Compound & Symmetry & System & Theory & Remark & Result & expt. \\
\hline
GdBiV$_{2}$O$_{8}$ & #119 & - & HSE06 & - & theoretical E$_{g}$ (direct) 4.60 eV; calculated density 5.89 g/cm^3; energy relative to competing phases 2 meV atom⁻¹ & GdBiV2O8 (alloy, I41/amd): band gap = 2.6 eV (diffuse reflectance) \\
GdMgCuAs$_{2}$ & #156 & - & HSE06 & - & theoretical E$_{g}$ (direct) 0.98 eV & - \\
SmBS$_{3}$ & #33 & - & HSE06 & 4f levels left out & theoretical E$_{g}$ (direct) 3.39 eV & - \\
Cu$_{2}$MgSiSe$_{3}$S & #8 & - & HSE06 & - & theoretical E$_{g}$ (direct) 2.22 eV; theoretical band gap including spin-orbit coupling 2.20 eV & - \\
Cs2Rb2ZnBi2 & R-3m & - & HSE06 & - & theoretical E$_{g}$ (direct) 1.09 eV; theoretical band gap including spin-orbit coupling 0.59 eV; theoretical minimum vertical band gap in the presence of SOC 0.59 eV & - \\
SrV2O6 & Pnma & - & r2SCAN+U & - & theoretical E$_{g}$ (direct) 3.17 eV & - \\
RbSbSeS & P-1 & - & HSE06 & - & theoretical E$_{g}$ (direct) 2.33 eV; theoretical band gap including spin-orbit coupling 2.19 eV; theoretical minimum vertical band gap in the presence of SOC 2.26 eV & - \\
Cl8 Co2 Na1 Rb3 & P$\bar{3}$m1 & - & HSE06 & - & theoretical E$_{g}$ (direct) 4.62 eV & - \\
Ag$_{2}$CrO$_{4}$ & #62 & - & optB88-vdW & - & theoretical E$_{g}$ (direct) 1.32 eV & - \\
SrZnPoO & #186 & - & HSE06 & - & theoretical E$_{g}$ (direct) 1.63 eV; theoretical band gap including spin-orbit coupling 0.82 eV; theoretical minimum vertical band gap in the presence of SOC 0.82 eV & - \\
DyMoO$_{4}$Br & #2 & - & r2SCAN & 4f levels left out & theoretical E$_{g}$ (direct) 2.47 eV & - \\
Al$_{2}$S$_{3}$ & #12 & - & HSE06 & - & theoretical E$_{g}$ (direct) 2.72 eV; theoretical band gap including spin-orbit coupling 2.65 eV & Al2S3 (wurtzite): band gap = 4.1 eV (298 K); Al2S3 (α, P61): band gap = 4.1 eV (300 K) \\
CaCoSi$_{2}$O$_{6}$ & #15 & - & GW (G0W0@r2SCAN) & - & theoretical E$_{g}$ (direct) 4.42 eV; theoretical band gap including spin-orbit coupling 4.40 eV; quasi-particle pole strength at the valence band top 0.71; CBM quasiparticle weight Z 0.69 & - \\
Pr$_{2}$O$_{2}$S & #164 & - & GW (G0W0@r2SCAN) & 4f levels left out & theoretical E$_{g}$ (direct) 5.02 eV; quasi-particle pole strength at the valence band top 0.78; CBM quasiparticle weight Z 0.83 & - \\
LiBa$_{4}$MnWTeO$_{12}$ & #156 & - & r2SCAN+U & - & theoretical E$_{g}$ (direct) 1.83 eV & - \\
KSn$_{2}$I$_{5}$ & #140 & - & r2SCAN+rVV10 & - & theoretical E$_{g}$ (direct) 1.67 eV; theoretical band gap including spin-orbit coupling 1.47 eV & - \\
vacancy-ordered double perovskite Rb2SnBr6 & Fm-3m & on the r2SCAN+rVV10 structure & PBE0 & - & theoretical E$_{g}$ (direct) 2.94 eV & - \\
CaAgP & #11 & - & r2SCAN & - & theoretical E$_{g}$ (direct) 0.27 eV & - \\
OsO(PO$_{4}$) & #15 & - & r2SCAN & - & theoretical E$_{g}$ (direct) 0.74 eV; theoretical band gap including spin-orbit coupling 0.57 eV & - \\
CsPuF$_{3}$ & #12 & - & HSE06 & - & theoretical E$_{g}$ (direct) 0.85 eV & - \\
Gd2HfO5 & Cmcm & - & HSE06 & - & theoretical E$_{g}$ (direct) 5.59 eV; theoretical band gap including spin-orbit coupling 5.41 eV & - \\
Cu2SnPS4F & P-1 & - & r2SCAN+rVV10 & - & theoretical E$_{g}$ (direct) 1.60 eV & - \\
Y$_{2}$Co(SO$_{4}$)$_{2}$(TeO$_{3}$)$_{2}$ & #2 & - & HSE06 & - & theoretical E$_{g}$ (direct) 4.80 eV; theoretical band gap including spin-orbit coupling 4.73 eV & - \\
La2H4Po & R-3m & - & HSE06 & - & theoretical E$_{g}$ (direct) 2.43 eV; theoretical band gap including spin-orbit coupling 1.55 eV; theoretical minimum vertical band gap in the presence of SOC 1.75 eV & - \\